According to hybrid DFT (HSE06), Na substituting for Ca in CaMgAsO4F (C2/c) (1 in 4) has a lattice constant a of 6.770 Å, a lattice constant b of 8.975 Å, a lattice constant c of 7.185 Å, a mean distance from the doped site to its 7 nearest neighbours of 2.529 Å and a change in volume per atom of 1.292 %.
In experiments on CsPbBr3 (Pnma), a = 5.874 Å (perovskite, on the paper's own axes). At the AM05 level, orthorhombic cesium lead tribromide shows a lattice constant a of 8.436 Å, a lattice constant b of 11.767 Å and a lattice constant c of 8.181 Å.
At the DFT (r2SCAN) level, Ca2CuF8 (C2/m) shows a lattice constant a of 9.480 Å, a lattice constant b of 7.189 Å, a lattice constant c of 4.439 Å, a density of 3.457 g/cm³, a mean distance to the nearest neighbour of 1.976 Å and a β of the conventional cell of 110.1 °.
At the hybrid DFT (HSE06) level, a two-dimensional structure of W2Mo3Se10 shows a lattice constant a of 3.284 Å, a lattice constant b of 28.44 Å and a height between the outermost atoms of 3.311 Å.
At the DFT (r2SCAN) level, Pd4CuIn5 (No. 156) (+1% biaxial strain in the (0001) plane) shows a lattice constant a of 3.261 Å, a lattice constant c of 20.44 Å, a density of 9.380 g/cm³, a mean distance to the nearest neighbour of 2.712 Å, a shortest distance from In to its first shell of neighbours of 2.688 Å and a longest distance from In to its first shell of neighbours of 2.777 Å.
According to DFT (r2SCAN), KF (Pm-3m) has a lattice constant a of 3.178 Å.
Experimentally, ReCl3 (R-3m) has a = 10.33, c = 20.36 Å (single crystal, high-temperature form, hexagonal axes, X-ray diffraction). According to DFT (PBEsol), ReCl3 (rhenium(III) chloride) (No. 166) (remark: it relaxed far from the starting structure) has a lattice constant a of 10.125 Å and a lattice constant c of 23.287 Å.
When SnNb2O6 (C2/c) is measured, a = 17.12 Å (film, 20 nm, X-ray diffraction, on the paper's own axes). According to DFT (r2SCAN), foordite tin niobate has a lattice constant a of 17.18 Å, a lattice constant b of 4.889 Å, a lattice constant c of 5.586 Å, a density of 5.673 g/cm³, a mean distance to the nearest neighbour of 1.911 Å and a β of the conventional cell of 91.40 °.
According to DFT (r2SCAN), Sc3IrGa2Al3 (No. 189) has a lattice constant a of 6.655 Å, a lattice constant c of 4.121 Å, a density of 5.752 g/cm³, a mean distance to the nearest neighbour of 2.660 Å and a shortest distance between two atoms of 2.592 Å.
According to DFT (r2SCAN), the Al_{Si} defect (site 5 of 6) in Ti3VSi8 (No. 5) (1 in 24) has a lattice constant a of 3.503 Å, a lattice constant b of 13.28 Å, a lattice constant c of 7.144 Å, a mean distance from the doped site to its 8 nearest neighbours of 2.646 Å and a change in volume per atom of 0.249 %.
According to hybrid DFT (HSE06), the N_{O} defect (site 3 of 7) in GeSi4O10 (No. 8) (1 in 20) has a lattice constant a of 14.13 Å, a lattice constant b of 7.282 Å, a lattice constant c of 7.284 Å, a mean distance from the doped site to its 2 nearest neighbours of 1.724 Å and a change in volume per atom of 1.229 %.
Experimentally, CsAu (CsCl type, Pm-3m) has a density of 7.065 g/cm³. According to hybrid DFT (HSE06), CsAu (cesium auride) (No. 225) has a lattice constant a of 7.463 Å, a density of 5.270 g/cm³ and a mean distance to the nearest neighbour of 3.732 Å.
Experimentally, PbCu2O2 (C2/c) has a = 8.223, b = 8.289, c = 6.015 Å (diffraction, on the paper's own axes). According to B3LYP, PbCu2O2 (No. 15) has a lattice constant a of 8.427 Å, a lattice constant b of 8.757 Å, a lattice constant c of 6.021 Å and a cell angle β of 131.40 degrees.
As measured, Y2Si2O7 (P21/m) has a = 5.036, b = 8.065, c = 7.327 Å (single crystal, single-crystal X-ray diffraction, on the paper's own axes). As measured, unstrained Y2Si2O7 (phase not stated) has a density of 4.06 g/cm³. According to DFT (r2SCAN), Y2Si2O7 (P21/m) (-0.5% biaxial strain in the (010) plane) has a lattice constant a of 5.016 Å, a lattice constant b of 8.106 Å, a lattice constant c of 7.307 Å, a density of 4.087 g/cm³, a mean distance to the nearest neighbour of 1.724 Å and a shortest distance from O to its first shell of neighbours of 1.606 Å.
According to revPBE+D3, KAg2SbS3 (No. 2) has a lattice constant a of 6.600 Å, a lattice constant b of 9.320 Å, a lattice constant c of 10.682 Å, a cell angle α of 89.61 degrees, a cell angle β of 93.39 degrees and a cell angle γ of 91.43 degrees.
At the DFT (r2SCAN) level, Sc3As2S (No. 71) (-2% biaxial strain in the (100) plane) shows a lattice constant a of 3.858 Å, a lattice constant b of 5.286 Å, a lattice constant c of 11.21 Å, a density of 4.602 g/cm³, a mean distance to the nearest neighbour of 2.643 Å and a shortest distance from Sc to its first shell of neighbours of 2.643 Å.
According to DFT (PBEsol), the Sb_{Bi} defect in LaTl2BiSe4 (No. 10) (1 in 4) has a lattice constant a of 7.421 Å, a lattice constant b of 4.283 Å, a lattice constant c of 7.890 Å, a mean distance from the doped site to its 6 nearest neighbours of 2.897 Å and a change in volume per atom of -0.458 %.
At the DFT (r2SCAN) level, Ga5AlP2Sb4 (No. 5) shows a lattice constant a of 17.63 Å, a lattice constant b of 5.921 Å, a lattice constant c of 5.906 Å, a density of 4.981 g/cm³, a mean distance to the nearest neighbour of 2.475 Å and a β of the conventional cell of 90.03 °.
Experimentally, B6P (R-3m) has a = 5.984, c = 11.85 Å (boron carbide type, 300 K, X-ray diffraction). At the r²SCAN+D3 level, B6P (boron subphosphide) (No. 166) shows a lattice constant a of 5.962 Å and a lattice constant c of 11.784 Å.
At the hybrid DFT (HSE06) level, CsLiSnBr4Cl2 (No. 5) (-2% biaxial strain in the (001) plane) shows a lattice constant a of 6.684 Å, a lattice constant b of 11.76 Å, a lattice constant c of 8.187 Å, a density of 3.352 g/cm³, a mean distance to the nearest neighbour of 2.641 Å and a shortest distance from Br to its first shell of neighbours of 2.605 Å.
At the DFT (r2SCAN) level, IrNi3Ge2Si2 (Pm) (-2.4% uniaxial strain along [001]) shows a lattice constant a of 5.286 Å, a lattice constant b of 3.460 Å, a lattice constant c of 5.750 Å, a density of 8.997 g/cm³, a mean distance to the nearest neighbour of 2.327 Å and a shortest distance from Ni to its first shell of neighbours of 2.262 Å.
According to rVV10, PtCl3I (C2/m) (-2.4% biaxial strain in the (001) plane) has a lattice constant a of 10.87 Å, a lattice constant b of 7.467 Å, a lattice constant c of 7.980 Å, a density of 5.701 g/cm³, a mean distance to the nearest neighbour of 2.449 Å and a shortest distance from Cl to its first shell of neighbours of 2.375 Å.
According to r²SCAN+rVV10, PbS3 (P21/m) has a lattice constant a of 5.626 Å, a lattice constant b of 4.012 Å, a lattice constant c of 9.355 Å, a density of 4.947 g/cm³, a mean distance to the nearest neighbour of 2.288 Å and a β of the conventional cell of 105.3 °.
According to DFT (r2SCAN), Ga2Al3P4As (No. 44) (-1.2% biaxial strain in the (010) plane) has a lattice constant a of 3.849 Å, a lattice constant b of 3.924 Å, a lattice constant c of 27.19 Å, a density of 3.390 g/cm³, a mean distance to the nearest neighbour of 2.361 Å and a shortest distance from As to its first shell of neighbours of 2.412 Å.